Crystal & Symmetry & Case & observed & Functional & Cell volume per atom [Å^3/atom] \\
\hline
K₂Ca₂US₆ & C2/m & - & - & r²SCAN+rVV10 & 28 \\
NiPdGe & P4/nmm & - & - & r2SCAN meta-GGA & 13 \\
Hg₃MoO₄ & P2/c & - & - & r²SCAN+rVV10 & 17 \\
Bi₂Ge₃O₉ & P6₃/m & - & volume 14.86 Å³/atom (diffraction) & r2SCAN meta-GGA & 15 \\
Ir2Pt2Cu & R-3m & - & - & r2SCAN meta-GGA & 14 \\
Ag₅Au₃ & P2/m & - & - & DFT (PBEsol) & 17 \\
Ba₆Ga₂O & P2₁/c & - & - & r2SCAN meta-GGA & 39 \\
Hf₂Ti₂MoIr₃ & I4̄m2 & +1% biaxial strain in the (001) plane & - & r2SCAN meta-GGA & 16 \\